Computed values

Within r2SCAN+U shifted to the HSE06 gap, Cs2TaW3O12 (space group C2) is found to have a calculated excess of the optical onset over the energy gap of 0.15 eV, an energy at which direct absorption first reaches 10 per micrometre of 4.08 eV, a direct optical absorption coefficient α at λ = 589 nm of 2.9 per μm and a photovoltaic efficiency limit of a 0.5 μm film from direct optical transitions of 26.5 %.

Within DFT-r2SCAN, ZnSc₂Se₄ spinel is found to have a formation energy per atom of -1.6 eV/atom.

C10H10HgI2N4 (space group P-1) was studied in r2SCAN+rVV10 shifted to the HSE06 gap, where its long-wavelength index of refraction equals 2.05, its high-frequency dielectric constant ε∞ equals 4.19, its n(589 nm) equals 2.32, its long-wavelength birefringence equals 0.585, its birefringence at a wavelength of 589 nm equals 1.046 and its energy at which direct absorption first reaches 1 per micrometre equals 2.44 eV.

Within r2SCAN+rVV10, AgNTe2 (space group Cmmm) (remark: metallic, and in good metals electrons carry most of the heat) is found to have a B/G of 2.09, a speed of longitudinal sound waves of 2.02 km/s, a shear wave velocity of 1.09 km/s, a mean sound velocity vm of 1.22 km/s, a Debye temperature of 116 K and a κ_min of 0.24 W/m·K.

Within r2SCAN+D3(BJ), Ba₃Mg₃Sb₂AsH₃ (space group R3) (remark: doubtful: it includes the strain energy of another functional's geometry) is found to have an enthalpy of mixing ΔH_mix from the P3m1 end members BaMgAsH and BaMgSbH of 2.275 meV atom⁻¹.

L12 ScRh₃ was studied in HSE06+D3, where its unit cell dimension a equals 3.827 Å. Experimentally, it has a = 3.909 Å (diffraction).

KMgSbTe3 (space group P21/m) was studied in r2SCAN+rVV10 shifted to the HSE06 gap, where its long-wavelength index of refraction equals 3.06, its high-frequency dielectric constant ε∞ equals 9.38, its n(589 nm) equals 4.35, its long-wavelength birefringence equals 0.525, its birefringence at a wavelength of 589 nm equals 2.127 and its energy at which direct absorption first reaches 1 per micrometre equals 1.82 eV.

single-layer MoSSe (S side down) on a Ta₂Se electrode was studied in r2SCAN+rVV10 with HSE06 band edges (remark: this method failed a lab check: a barrier's change between two contacts, against spectra), where its Schottky barrier to the conduction band equals 0.145 eV and its Schottky barrier to the valence band equals 1.802 eV.

Within DSH, Li₂SiO₃ (space group Cmc2₁) is found to have a calculated energy gap of 9.5 eV.

TiNbMoRh (space group P4mm) was studied in DFT-r2SCAN, where its principal component of the electric field gradient at the rhodium site equals -8.35 ×10²¹ V/m² and its Rh quadrupolar asymmetry parameter ηQ equals 0.00.

Within DFT-PBEsol, the zirconium manganese iron phosphide ZrMnFeP₂ (space group F222) is found to have a mean atomic volume of 13 A^3/atom.

AuSeO₃ (space group P-1) was studied in r2SCAN+rVV10, where its electron affinity of an isolated layer equals 4.56 eV, its monolayer thickness t (top to bottom atomic plane) equals 4.46 Å, its bulk interlayer spacing equals 6.32 Å and its closest interlayer contact distance equals 3.02 Å.